First-principles data

## monoclinic Gd₅Ru₂O₁₂ (gadolinium ruthenium oxide) [C2/m], at 300 K
r2SCAN results
frequency below which heat is carried in 100 nm grains (50%): 79 cm-1
frequency below which heat is carried in 100 nm grains (90%): 271 cm-1

## Ba6PtAg3 [P21/c]
r2SCAN results
states at Fermi level with spin-orbit coupling: 0.67 per eV per atom

## MgPd2Ag [I4/mmm], (114) surface
r2SCAN results
work function: 4.38 eV

## trigonal La₃YS₆ (lanthanum yttrium sulfide) [P3m1]
r²SCAN+SOC results
calculated band gap: 2.50 eV

## monoclinic strontium molybdate [C2/m]
r²SCAN shifted to the HSE06 gap results
refractive index at 589 nm (at 31° from a): 1.80
refractive index at 589 nm (along b): 1.82
refractive index at 589 nm (at 41° from c): 1.85
measured: SrMoO4 (I41/a): refractive index = 1.866 (at 1800 nm, in the basal plane, minimum deviation in a prism)

## monoclinic BiW₂Se₃SBr₂Cl [C2]
HSEsol results
calculated least direct gap: 1.97 eV
density: 6.60 g/cm³
energy above competing phases: 30 meV/atom

## BaPd3P [P4/nmm]
r2SCAN results
nearest neighbours (Pd–P): 2.37 Å
nearest neighbours (Ba–Pd): 3.15 Å

## monoclinic ScPS₂ [C2/c]
r²SCAN+SOC results
density of states within about 0.2 eV of the Fermi level: 0.396 states/eV per atom

## ZnTi(BO3)2 [P21/c], Ti on Zn's site
r²SCAN with HSE06 band edges results
remark: further charges may be stable
zero phonon line (hole capture at charge +1): 3.03 eV
relaxation energy (hole capture at charge +1): 0.88 eV
mean phonon energy (hole capture at charge +1): 90 meV
lower bound on the Huang Rhys factor (hole capture at charge +1): 9.7
emission peak if radiative (hole capture at charge +1): 2.15 eV

## triclinic Ag₂HgSnTe₂S₂ [P1], no spin
r²SCAN+rVV10 results
volume: 28.0 Å³ per atom

## monoclinic Li₂CoO₃ (lithium cobalt oxide) [C2/m]
r²SCAN+U shifted to the HSE06 gap results
refractive index at 589 nm (along c): 2.41
refractive index at 589 nm (perpendicular to the bc plane): 2.69
refractive index at 589 nm (along b): 2.79

## orthorhombic Ba₄InIrO₈ (barium indium iridium oxide) [Cmmm], (041) surface plane, top layer BaO, then 2 O, from the bulk band edges
HSE06 results
surface electron affinity: 2.37 eV

## hexagonal BaCo₂H₆ (barium cobalt hydride) [P6/mmm]
r2SCAN results
formation energy: -0.24 eV per atom

## orthorhombic In₂TeS₄ [Pmma]
HSE06 results
calculated least direct gap: 1.39 eV
calculated band gap with spin-orbit coupling: 1.38 eV

## monoclinic silver(II) fluorosulfate [P2₁/c], (010) surface plane, top layer half a plane of F, then O, half a plane of O, S, S, O, O, 2 O (out of 3 O), half a plane of F and 2 Ag, from the bulk band edges
r2SCAN results
surface electron affinity: 7.47 eV

## V2CSn MAX phase [P63/mmc], (11-20) surface, 4.6 Å film
PBEsol results
work function: 3.98 eV

## tetragonal lutetium tantalate [I4₁/a], (101) surface plane, top layer O, then Lu
r2SCAN results
empty surface states below conduction bottom: 0.30 eV
tensile surface stress averaged over directions: 2.6 N/m

## trigonal MgMoN₂ (magnesium molybdenum nitride) [P3m1], P3m1 order with 25% unlike pairs
HSE06 results
calculated band gap: 0.00 eV

## NiBr2F8 [P-1]
r²SCAN+rVV10 results
electrons per atom (filled shells, Ni 3d): 8.2
band centre from the valence band top (filled shells, Ni 3d): -1.25 eV
electrons per atom (filled shells, Br 4p): 3.3
band centre from the valence band top (filled shells, Br 4p): -4.45 eV
electrons per atom (filled shells, F 2p): 5.4
band centre from the valence band top (filled shells, F 2p): -3.82 eV

## rhombohedral Cs₂Ba(SeO₃)₂ [R-3m]
r²SCAN shifted to the HSE06 gap results
refractive index at 589 nm (across c): 1.79
refractive index at 589 nm (along c): 1.67

## CoNi3 [R-3m], (10-14) surface, ending in CoNi3 over CoNi3
r2SCAN results
tensile surface stress averaged over directions: 2.2 N/m

## RuIr7 [Fm-3m]
r2SCAN results
electron-phonon coupling constant λ: 0.436
electrons' mean free path at 300 K: 7.770 nm

## tetragonal Cd₂GeSiAs₄ [I-4], (001) surface plane, top layer half a plane of As, then CdSi and, on the other side, top layer half a plane of As, then CdGe
r²SCAN+rVV10 results
mean surface energy: 0.92 J/m²
mean tensile surface stress averaged over directions: 1.2 N/m

## rhombohedral KNa₂LaI₆ (potassium sodium lanthanum iodide) [R3]
PET-MAD-S 1.6 (machine-learned potential) results
remark: without LO-TO splitting
highest zone-center phonon: 152 cm⁻¹

## triclinic C₁₂H₁₆N₂O₁₂ [P-1]
r²SCAN+rVV10 results
electrons per atom (filled shells, N 2p): 3.5
band centre from the valence band top (filled shells, N 2p): -4.50 eV

## amorphous TeO2, interstitial N
HSE06 results
remark: this method missed its lab check; a learned potential made the glass
standard deviation over sites of the vertical level above valence band (charge +1 to 0): 0.19 eV
standard deviation over sites of the vertical level above valence band (charge 0 to +1): 0.25 eV
standard deviation over sites of the vertical level above valence band (charge -1 to 0): 0.30 eV
standard deviation over sites of the vertical level above valence band (charge -2 to -3): 0.30 eV

## monoclinic Ir(SO₄)₂ [C2/m]
r²SCAN+rVV10 results
energy above hull: 20 meV/atom
cohesive energy: 4.42 eV/atom
density: 4.54 g/cm³
formation energy with spin-orbit coupling: -1.107 eV/atom
cohesive energy with spin-orbit coupling: 4.36 eV/atom

## CdI2-type tin diselenide
r²SCAN+rVV10 results
calculated least direct gap: 1.45 eV
measured: smallest direct gap = 1.97 eV (CdI2 type, single crystal, 77 K, allowed direct transitions, optical absorption edge)

## tetragonal Ba₄Bi₂O (barium bismuth oxide) [I4/mmm]
r²SCAN+rVV10 and r²SCAN results
mean electronic permittivity: 8.93

## monoclinic La-Ir-Ga compound LaIrGa₂ [P2₁/m]
r2SCAN results
absorption of a small sphere in water (400 to 700 nm): 16 μm²/μm³
absorption of a small sphere in water (700 to 1350 nm): 5.4 μm²/μm³

## orthorhombic Zr-Ti-Co compound ZrTi₂Co₂ [Cmc2₁]
r2SCAN results
unscreened plasma energy of free electrons: 2.32 eV
least unscreened plasma energy over polarisations: 1.90 eV
lowest plasmon: 15.87 eV
sunlight absorbed by an opaque piece: 43 %
daylight through a 10 nm film: 17 %
width of hyperbolic range: 0.00 eV

## orthorhombic cobalt diantimonide [Pnnm]
HSE06+SOC results
undoped Seebeck coefficient (300 K): 0 μV/K
undoped Seebeck coefficient (600 K): 0 μV/K
undoped Seebeck coefficient (900 K): -1 μV/K